DFT results

| compound | symmetry | system | measured | functional | remark | result |
|---|---|---|---|---|---|---|
| Fe5Si3 | P63/mcm | (0001) surface, ending in half a plane of Fe over Fe3Si3 | - | r²SCAN | - | outward shift δz of outer Fe atoms with respect to mid-slab -0.06 Å |
| Sr₆N₃Br₂Cl | #164 | - | - | r²SCAN | - | average electron effective mass 0.57 m_e |
| Ag₂HgSiOTe₃ | #8 | - | - | r²SCAN | - | cell volume per atom 28.3 Å³/atom |
| Nb6NiPd | I4/mmm | - | - | r²SCAN | - | Ni-site Vzz -1.15 ×10²¹ V/m²; ηQ(Ni) 0.00; magnitude of the Ni quadrupole coupling constant 4.49 MHz; highest NQR transition frequency for Ni 2.24 MHz; Pd-site Vzz -4.01 ×10²¹ V/m²; ηQ(Pd) 0.00 |
| GeSiB₆ | #74 | - | - | MPB, on r2SCAN with the gap of HSE06 | - | minimum pitch between two waveguides at 1550 nm 1060 nm |
| Mo₂Rh₉Ir | #2 | - | - | r²SCAN | - | N(EF) with SOC 0.96 per eV per atom |
| SrMnRhGe2 | I-4m2 | (001) surface, ending in Sr over Ge | - | r²SCAN | - | workfunction 2.48 eV |
| MgZr2O2N2 | F-43m | (100) surface | - | r²SCAN | - | surface IP 4.38 eV |
| Ti₂AlC(0001) [P6₃/mmc]/Sb₂S₃(100) [Pnma] interface | - | - | - | r2SCAN+rVV10 | - | minimum interfacial distance 2.30 Å; interface dipole potential 0.148 eV |
| Li2AgBiF6 | R3 | - | - | r2SCAN shifted to the HSE06 gap + spin-orbit coupling | - | direct absorption onset at α = 1 μm⁻¹ 4.83 eV; theoretical onset energy in excess of the band gap Eg 0.12 eV; direct absorption onset at α = 10 μm⁻¹ 6.15 eV; α_direct at λ = 589 nm 0.00 per μm; ideal solar cell efficiency for a 0.5 μm thick absorber with direct absorption only 0.0 % |
| LiLu₂IrO₆ | #14 | - | - | r²SCAN | - | average QTAIM atomic volume of Li 2.8 Å^3; average QTAIM atomic volume of Lu 11.5 Å^3; average QTAIM atomic volume of Ir 10.9 Å^3; average QTAIM atomic volume of O 12.1 Å^3 |
| 2H-molybdenum sulfide selenide | - | Re dopant on a Mo site (Re(Mo)) | - | r2SCAN+rVV10 with HSE06 band edges | - | zero-phonon line (ZPL) for hole capture at q = 0 0.96 eV; reorganization energy for hole capture by the q = 0 defect 0.18 eV; average phonon energy for hole capture in charge state 0 22 meV; Huang–Rhys factor (lower bound) for hole capture in the 0 charge state 8.3; classical barrier ΔEb for non-radiative hole capture in the 0 charge state 0.85 eV; vertical emission energy for radiative hole capture by the 0 state 0.78 eV |
| Sc5AgGa2 | I4/mcm | - | - | r²SCAN | - | worst-axis resistivity scaling figure of merit ρ0 × λ 36.2 ×10⁻¹⁶ Ω m² |
| Au₂AgGa₂ | #164 | - | - | PBEsol | - | bulk modulus B0 105 GPa |
| YPd₂Bi | #221 | - | - | WC | doubtful: it includes the strain energy of another functional's geometry | formation enthalpy -0.66 eV/atom |
| BaSn₂O₃ | #15 | - | - | r²SCAN | - | cell volume per atom 20.9 Å³/atom |
| CoRu₃Sb₉Te₃ (10-11) | #148 | spin-unpolarized | - | r²SCAN | - | surface energy per unit area 0.77 J m⁻² |
| VFe₃O₆ | #146 | - | - | PBEsol | not the ground state | cell volume per atom 9.8 Å³/atom |
| In3Ga2As2Sb3 | R3m | - | - | SevenNet-l3i5 (machine-learned potential) | - | formation enthalpy -0.13 eV/atom |
| LiCuVO₄ (lithium copper vanadate) | #74 | - | saturation moment per atom 0.1643 μB (single crystal, in a saturating field, along c, 1.3 K, pulsed-field magnetisation) | r2SCAN+U | - | net magnetization 0.00 μB/atom |
| GaAs(110) [F-43m]/RuIn₃(101) [P4₂/mnm] interface | - | - | - | r2SCAN+rVV10 | - | ideal work of separation (W_sep) 1.37 J m⁻²; minimum interfacial distance 2.49 Å; interface dipole potential 0.421 eV |
| rhombohedral boron nitride | - | under an applied pressure of 4.5 GPa | BN (hexagonal (h-BN), P63/mmc): smallest direct gap 6.45 eV (film, doped, 300 K, photocurrent excitation spectroscopy) | HSE06 | - | theoretical min. direct gap 6.168 eV |
| KBrF₂ | #166 | - | - | HSE06+BSE | - | electron–hole binding energy of the lowest direct excitonic state 3.551 eV; spectral position of the lowest-energy bright exciton 3.289 eV |
| xenotime-type lutetium phosphate | - | - | thermal conductivity 11.97 W/(m K) (polycrystal, 98% dense, 293 K, from thermal diffusivity and specific heat) | PBEsol | - | softest optical mode frequency at q = 0 (negative if unstable) 114.4 cm^-1; lattice thermal conductivity (κxx + κyy + κzz)/3 at 300 K 14.40 W/m-K; lattice contribution to the thermal conductivity normal to the c axis at 300 K 13.14 W/m-K; κph ∥ c at 300 K 16.92 W/m-K; average lattice thermal conductivity of the isotopically pure crystal at 300 K 14.42 W/m-K |
| MnRuRhGa | #216 | - | - | r²SCAN | - | plasma energy 3.53 eV; RMS Fermi velocity 3.58 ×10⁵ m/s; ρλ 15.1 ×10⁻¹⁶ Ω m² |
| L12 Au₃Cu | - | vanadium dopant on an Au site, substitution level 1/24 | - | HSE06 | - | energy of substitution -0.34 eV |
| TiW | #59 | neutral W vacancy defect (Vac(W)) (next to 8 Ti and 6 W), 32-site supercell | - | OFR2 | - | N(E) within ~0.4 eV of EF 1.332 states/eV per atom |
| Ca₂Zn₅Al | #63 | - | - | r²SCAN | - | plasma energy 4.14 eV; RMS Fermi velocity 5.12 ×10⁵ m/s; ρλ 16.0 ×10⁻¹⁶ Ω m²; minimum plasma frequency 3.25 eV; maximum Drude plasma frequency 4.80 eV; resistivity–mean free path product along the best axis 12.5 ×10⁻¹⁶ Ω m² |
| TiNiRhIn | #216 | - | - | r²SCAN | - | Im ε_inter at ħω = 3 eV 21; Im ε_inter at ħω = 5 eV 7.2 |
| Ce₃O₃S₂ | #62 | - | - | r²SCAN | - | average Bader charge of Ce 2.13 e; average Bader charge of O -1.28 e; average Bader charge of S -1.27 e |
| Sr2TiNbO6 | I4/m | +1% uniaxial strain along [110] | - | MACE-MPA-0 (machine-learned potential) | - | cell volume per atom 13.0 Å³/atom |
| Ca₄PdAu | #123 | - | - | r²SCAN | - | average Bader charge of Ca 1.26 e; average Bader charge of Pd -2.49 e; average Bader charge of Au -2.53 e |